Formula; Symmetry; Case; Theory; Remark; Result; lab value
GaS; -; two-dimensional (2D) nanosheet, double layer, 180° relative rotation, S facing a hollow of the other layer; PBE+D3(BJ); -; bilayer binding energy 0.278 J/m²; -
CsRbO; C2/m; -; vdW-DF-cx; -; net magnetic moment μ 0.00 μ_B/atom; -
SrBe2(PO4)2; P-3; -; G₀W₀@r2SCAN; -; calculated E_g,dir − E_g (G0W0, no excitonic effects) 0.33 eV; -
zinc-blende CdTe; F-43m; +0.5% biaxial strain in the (001) plane; DFT (PBE); -; average volume per atom 36.0 A^3/atom; unstrained CdTe (F-43m): volume = 34.01 Å³/atom (diffraction)
monoclinic Ga₂SiO₅; No. 11; -; r2SCAN meta-GGA; -; ΔE_f -2.41 eV atom⁻¹; -
trigonal Pt₂Al₃; No. 164; uniaxial strain ∥ [0001]: +1%, transverse dimensions constant; DFT (PBEsol); -; "nearest-neighbor distance averaged over all atoms 2.531 Å; shortest Pt–neighbor distance in the first coordination shell 2.520 Å; d_max from Pt to its first coordination shell 2.983 Å"; -
DyPd3Be2; P6/mmm; -; r2SCAN meta-GGA; 4f levels left out; calculated bandgap energy 0.00 eV; -
D022 TaAl3; I4/mmm; -; DFT (PBEsol); -; average volume per atom 15.6 A^3/atom; volume = 15.75 Å³/atom (293 K, diffraction)
orthorhombic EuHgSnS₄; No. 40; -; r2SCAN+rVV10; -; "calculated density 5.70 g cm⁻³; decomposition energy (negative if stable) 62 meV/atom; cohesive energy E_c 3.69 eV atom⁻¹"; EuHgSnS4 (orthorhombic): density = 5.599 g/cm³ (single crystal, calculated from X-ray cell)
CuF3; R-3c; -; DFT-LDA; -; "site magnetic moment (max.) 0.69 μ_B; spontaneous magnetization 0.00 T; FM stabilisation energy against the most favourable competing order -49 meV per magnetic atom"; -
crystal of WS₂ grown at anion share 0.4 and a temperature of 1100 °C, with niobium doping of 10^20.27 per cm³; -; -; VASP (PBEsol); -; "log10 of the hole concentration in cm⁻³ 20.27; acceptor level E_A 0.110 eV; log10 dopant solubility [cm^-3] 20.71; chemical potential excess over saturation -0.297 eV"; -
Zr3Ti3RuZn2; P-62m; -; r2SCAN meta-GGA; -; net magnetic moment μ 0.43 μ_B/atom; -